Formula & Space group & System & measured & Theory & Result \\
\hline
tetragonal ZnGeAs2 (zinc germanium arsenide) & P-4m2 & - & - & DFT-r2SCAN & occupied As 4s band center relative to the Fermi level -11.20 eV; electron occupation of the 4p subshell per arsenic atom 3.9; occupied As 4p band center relative to the Fermi level -3.19 eV \\
monoclinic TaTiCa2O6 & P21/m & - & - & r2SCAN+U & magnetic moment per atom 0.0 μB/atom \\
Ca4O3F2 & C2/m & electrons & - & HSE06 with spin–orbit coupling & S (600 K, doping 1e+18 cm⁻³) -508 uV/K; S (600 K, doping 1e+19 cm⁻³) -312 uV/K; S (600 K, doping 1e+20 cm⁻³) -136 uV/K \\
orthorhombic Sn3HgCs2S8 & P212121 & - & volume = 30.25 Å³/atom (293 K, diffraction) & vdW-DF3-opt2 & volume 30 Å³ per atom \\
tetragonal Pd4BaSi2 & P42/mnm & - & - & DFT-r2SCAN & spectral width of the indefinite-permittivity range 0.00 eV; ⟨ε2^inter⟩ (800–2500 nm) 35 \\
Ir5Pt & P4/mmm & - & - & DFT-PBEsol & resistivity ρ at 300 K 7 μΩ cm \\
tetragonal Al2Ni9V & P4/mmm & - & - & DFT-r2SCAN & vanadium electric field gradient (Vzz) 0.83 ×10²¹ V/m²; η of the EFG at V 0.00; absolute value of the nuclear quadrupole coupling constant of vanadium 1.05 MHz; highest zero-field quadrupole resonance frequency of the V nuclei 0.224 MHz; aluminum electric field gradient (Vzz) 0.04 ×10²¹ V/m² \\
monoclinic Bi2Au2Ba3 & C2/m & - & - & r2SCAN+rVV10 & DOS(EF) 0.48 per eV per atom \\